Calculations on gallium monosulfide (No. 166) with HSE06+D3(BJ) yield a calculated energy gap of 2.4 eV. In the lab, GaS (3-layer polytype, R-3m) shows a band gap of 2.55 eV (film, room-temperature photoluminescence).
With optB88-vdW, we obtain for NbTiSi2 (Amm2) a calculated energy gap of 0.0 eV.
With r2SCAN, we obtain for the (100) surface of YTaO4 (Pmn21) (3.5 Å film) a calculated energy gap of 4.1 eV. Experimentally, YTaO4 (P2/c) has an optical gap of 5.1 eV (at an unstated temperature, from absorption and luminescence, on a powder).
Calculations on intermetallic Ti6Be23 (No. 225) with r2SCAN yield a calculated energy gap of 0.0 eV.
With MS2, we obtain for LaSiNbO6 (P-31c) a calculated energy gap of 3.5 eV.
Calculations on AlSbSe3 (No. 12) (at the lattice parameters of AlAsSe3) with HSE06+D3(BJ) yield a calculated energy gap of 1.2 eV.
With r2SCAN, we obtain for NaCuTiSeS2 (No. 63) a calculated energy gap of 0.0 eV.
Calculations on ZrSSe (No. 156) (P = 3 GPa) with PBE0 yield a calculated energy gap of 1.6 eV. Experimentally, ZrSSe (alloy, P-3m1) at ambient pressure has a band gap of 1.32 eV (optical absorption).
Calculations on copper scandium selenide (CuScSe2) (No. 156) with LDA yield a calculated energy gap of 0.5 eV.
With r2SCAN, we obtain for beryllium cadmium tin oxide (BeCdSnO4) (No. 113) a calculated energy gap of 1.1 eV.
Calculations on barium magnesium sulfide (BaMgS2) (No. 63) with GW (G₀W₀@PBEsol) yield a calculated energy gap of 3.6 eV.
Calculations on a nanosheet of tungsten molybdenum oxide (WMoO6) (biaxial strain ε∥ = +1.6%) with HSE12s yield a calculated energy gap of 3.2 eV.
With HSE06, we obtain for CsUSe2 (R-3m) a calculated energy gap of 0.7 eV.
Calculations on AlH2SICl2 (P21) with HSE06 yield a calculated energy gap of 5.4 eV.
With HSE06, we obtain for γ-sodium hexafluorozirconate(IV) a calculated energy gap of 8.8 eV.
With HSE12s, we obtain for scandium cobalt germanide (ScCoGe) (No. 189) a calculated energy gap of 0.0 eV.